1. C2/m CoGe(001) on P21/c Ca3WO6(001): r2SCAN+rVV10 with HSE06 band edges (remark: this method failed a lab check: a barrier's change between two metals on one substrate) electron injection barrier 1.19 eV, hole injection barrier 3.43 eV
2. LaTaS4 (I41/amd): r2SCAN+rVV10 formation energy from the elements -1.63 eV per atom
3. GaHfMoO6 (#102): r2SCAN+U Néel transition temperature 13 K, magnetic transition temperature from mean-field theory (MFT) 23 K, θCW -28 K, bandwidth of spin-wave excitations 14 meV, spin-wave velocity vsw (maximum) 9.1 km s⁻¹, smallest spin wave velocity 3.5 km s⁻¹
4. K3Cu2O4 (Cmcm), at 600 K: DFT-r2SCAN frequency at 50% cumulative lattice thermal conductivity 61 1/cm, frequency at 90% cumulative lattice thermal conductivity 376 1/cm
5. Ni8RuS8 (#225): DFT-r2SCAN bandwidth of spin-wave excitations 154 meV
6. YMn8Fe4 (#8): DFT-r2SCAN resistivity–mean free path product along the worst axis 42.0 ×10⁻¹⁶ Ω m², transport spin polarization Pt 12 %
7. Sr3Al3Ge2SbO14 (P321): DFT-r2SCAN bulk elastic modulus 109 GPa
8. Ge2SeS (#8): r2SCAN+rVV10 V/N 22.5 Å³/atom
9. tetragonal YC2 (#139), +2% axial strain in the [110] direction: N12 V/N 13.6 Å³/atom; vs experimental value: unstrained YC2 (I4/mmm): volume = 13.95 Å³/atom (diffraction)
10. amorphous Te0.47Ge0.32Se0.21: r2SCAN with HSE06's shift (remark: a learned potential made the glass) RI at 1550 nm 3.758
11. Au6GaAl2 (#15): DFT-r2SCAN Drude plasma frequency 6.22 eV, Fermi-surface rms average of vF 9.41 ×10⁵ m/s, product of electrical resistivity ρ and carrier mean free path λ 12.7 ×10⁻¹⁶ Ω m², minimum plasma frequency 5.28 eV, highest plasma frequency ωp in any direction 7.00 eV, figure of merit ρλ along the optimal transport axis 10.5 ×10⁻¹⁶ Ω m²
12. orthorhombic ScSi(010)/monoclinic Bi2O3(10-1) interface: r2SCAN+rVV10 shortest interatomic distance across the interface 1.89 angstrom, dipole potential step across the interface -0.761 eV
13. ZnInGaSe2S2 (#1), conduction electrons: r2SCAN + spin-orbit coupling maximum S²σ/τ at 300 K 1.8 ×10¹⁰ W/(m K² s), maximum S²σ/τ at 600 K 4.9 ×10¹⁰ W/(m K² s), maximum S²σ/τ at 900 K 10 ×10¹⁰ W/(m K² s)
14. Cr2B9P13 (#160): DFT-HSE06 net spin moment 0.00 μB per atom
15. Sr3CuIrO6 (C2/c): DFT-r2SCAN average partial charge on strontium by Bader partitioning 1.59 e, average partial charge on copper by Bader partitioning 1.02 e, average partial charge on iridium by Bader partitioning 1.65 e, average partial charge on oxygen by Bader partitioning -1.24 e
16. ZnIn2Te3Se (#1): r2SCAN+rVV10 and r2SCAN (remark: signs depend on the cell's orientation) piezoelectric strain coefficient d11 -1.1 pC/N, piezoelectric strain coefficient d12 0.6 pC/N, piezoelectric strain coefficient d13 0.5 pC/N, piezoelectric strain coefficient d14 -5.0 pC/N, piezoelectric strain coefficient d15 -0.7 pC/N, piezoelectric strain coefficient d16 -0.5 pC/N
17. MoMn3AlAs4 (#12): r2SCAN+rVV10 calculated VBM–CBM gap 0.00 eV
18. K2TlVCl6 (#2): r2SCAN+U+rVV10 maximum local spin magnetic moment μ_spin within a sphere 1.75 Bohr magnetons
19. Hf3CuN (#63): DFT-r2SCAN minimum Hf–N interatomic distance 2.24 angstrom, minimum Hf–Cu interatomic distance 2.70 angstrom
20. MoNiP8 (#163): r2SCAN + spin-orbit coupling (remark: The undoped crystal's own electrons and holes change the coefficient by 10 μV/K or more up to 10²¹ per cm³ at 300 K, up to 10²¹ at 600 K and up to 10²¹ at 900 K, and the second set's often at heavier doping and lower temperature too. Those values hang on the overlap, and on giving electrons and holes the same relaxation time. r2SCAN can close a real gap. HSE06 gives these bands no gap) S_undoped(300 K) with DOS scattering -32 uV/K, S_undoped(600 K) with DOS scattering -14 uV/K, S_undoped(900 K) with DOS scattering -1 uV/K
21. Y2SbTe (P4/mmm), Ge substituting for Sb, 1 in 8: DFT-HSE06 N(E) within ~0.4 eV of EF 0.288 states/eV per atom
22. Ba2MgIrO6 (#225): DFT-r2SCAN electron band mass 1.20 m₀
23. ZrCuSiAs (#129): DFT-r2SCAN a-axis resistivity at 300 K 14 uOhm cm, electrical resistivity along the c axis at 300 K 45 uOhm cm
24. Li4RhPdTl2 (#115): DFT-r2SCAN DOS(EF) 0.39 per eV per atom
25. Y2W2O9 (Pbcn): r2SCAN shifted to the HSE06 gap RI (long-wavelength limit) 2.12, optical dielectric constant 4.48, real part of the complex refractive index at 589 nm 2.17, static electronic birefringence 0.074, birefringence at 589 nm 0.085, reciprocal dispersive power 27
26. (1 0 0)-oriented ZrTi2O surface (#65): DFT-r2SCAN surface energy γ 1.94 J m⁻²
27. La2O2(O2) (#12): DFT-r2SCAN bulk elastic modulus 128 GPa
28. GaP, carriers: holes: a thermal average over PBEsol's bands (fitted to HSE06's, with spin-orbit coupling) hole transport effective mass m*σ from HSE06 bands 0.491 m₀
29. Ba3Y (#65): DFT-r2SCAN ρ 3.945 g/cm³, mean distance to the closest neighbouring atom 3.900 angstrom, lattice parameter a 4.780 angstrom, cell parameter along the b axis 6.586 angstrom, unit-cell edge length c 13.39 angstrom, average nearest-neighbor distance at the 8-coordinate Y site 3.957 angstrom
30. Nb4ZnGeC2 (#187): DFT-r2SCAN lightness (L*) 76, CIE b* 5, CIELAB chroma C* 5
31. CoGeOSe (Pca21): DFT-r2SCAN me* along b 1.8 m₀, electron m* (∥ a) 2.7 m₀, electron effective mass along c 10 m₀
32. Mg5Sn6 (#71): DFT-r2SCAN resistivity–mean free path product along the worst axis 11.3 ×10⁻¹⁶ Ω m²